Simulation summary

Measurements on GdScO3 (Pnma) find a refractive index of 2.17 (film, ellipsometry at 400 nm).
Q: What does r2SCAN shifted to the HSE06 gap give for orthorhombic GdScO₃ (space group Imma, #74)?
A: The n(0) is 2.05, the ε_inf is 4.22, the refractive index n (λ = 589 nm) is 2.09, the birefringence Δn at long wavelengths is 0.059, the birefringence at 589 nm is 0.061 and the Abbe value is 39.

Q: What does r2SCAN+rVV10 shifted to the HSE06 gap give for GaAlS2 (space group C2/c)?
A: The n(0) is 2.46, the ε_inf is 6.05, the refractive index n (λ = 589 nm) is 2.64, the birefringence Δn at long wavelengths is 0.066, the birefringence at 589 nm is 0.084 and the energy at which direct absorption first reaches 1 per micrometre is 2.95 eV.

Q: What does r2SCAN shifted to the HSE06 gap with spin–orbit coupling give for BaPbAl4O8 (space group Imm2)?
A: The n(0) is 1.81, the ε_inf is 3.27, the refractive index n (λ = 589 nm) is 1.84, the birefringence Δn at long wavelengths is 0.012, the birefringence at 589 nm is 0.014 and the Abbe value is 33.

Q: What does r2SCAN+rVV10 shifted to the HSE06 gap give for trigonal Hg₃SiSe₂F₆ (space group P3̄m1, #164)?
A: The n(0) is 2.11, the ε_inf is 4.43, the refractive index n (λ = 589 nm) is 2.20, the birefringence Δn at long wavelengths is 0.103, the birefringence at 589 nm is 0.116 and the Abbe value is 17.

Q: What does r2SCAN+rVV10 shifted to the HSE06 gap give for triclinic C₇H₆ClNO₄S (space group P1̄, #2)?
A: The n(0) is 1.81, the ε_inf is 3.27, the refractive index n (λ = 589 nm) is 1.86, the birefringence Δn at long wavelengths is 0.415, the birefringence at 589 nm is 0.471 and the Abbe value is 19.

Q: What does r2SCAN shifted to the HSE06 gap give for AgPdF4 (space group P21/c)?
A: The n(0) is 2.47, the ε_inf is 6.12, the refractive index n (λ = 589 nm) is 2.52, the birefringence Δn at long wavelengths is 0.412, the birefringence at 589 nm is 0.292 and the energy at which direct absorption first reaches 1 per micrometre is 1.43 eV.

Q: What does r2SCAN shifted to the HSE06 gap give for Sr3LaCu4O8 (space group Pmc21)?
A: The n(0) is 2.32, the ε_inf is 5.39, the refractive index n (λ = 589 nm) is 2.53, the birefringence Δn at long wavelengths is 0.145, the birefringence at 589 nm is 0.224 and the energy at which direct absorption first reaches 1 per micrometre is 3.05 eV.

Task: estimate the r2SCAN+rVV10 shifted to the HSE06 gap result for monoclinic C₁₂H₈O₂N₄ (space group C2/m, #12).
Answer: n(0) 2.03, ε_inf 4.10, refractive index n (λ = 589 nm) 2.28, birefringence Δn at long wavelengths 0.901, birefringence at 589 nm 1.333 and energy at which direct absorption first reaches 1 per micrometre 2.37 eV

Task: estimate the r2SCAN+rVV10 shifted to the HSE06 gap result for tetragonal SrAs₄ (space group P4₁2₁2, #92).
Answer: n(0) 2.96, ε_inf 8.74, refractive index n (λ = 589 nm) 3.78, birefringence Δn at long wavelengths 0.090, birefringence at 589 nm 0.285 and energy at which direct absorption first reaches 1 per micrometre 1.85 eV

Q: What does r2SCAN+U shifted to the HSE06 gap give for monoclinic Rb₂Ni₂TeO₆ (space group C2/m, #12)?
A: The n(0) is 1.83, the ε_inf is 3.34, the refractive index n (λ = 589 nm) is 1.86, the birefringence Δn at long wavelengths is 0.085, the birefringence at 589 nm is 0.094 and the Abbe value is 37.

Q: What does r2SCAN+rVV10 shifted to the HSE06 gap give for C16H14Cl2O3 (space group P21)?
A: The n(0) is 1.84, the ε_inf is 3.37, the refractive index n (λ = 589 nm) is 1.90, the birefringence Δn at long wavelengths is 0.372, the birefringence at 589 nm is 0.450 and the Abbe value is 15.

Task: estimate the r2SCAN+rVV10 shifted to the HSE06 gap result for monoclinic TlSnIF₂ (space group P2₁/m, #11).
Answer: n(0) 2.20, ε_inf 4.84, refractive index n (λ = 589 nm) 2.33, birefringence Δn at long wavelengths 0.195, birefringence at 589 nm 0.253 and Abbe value 12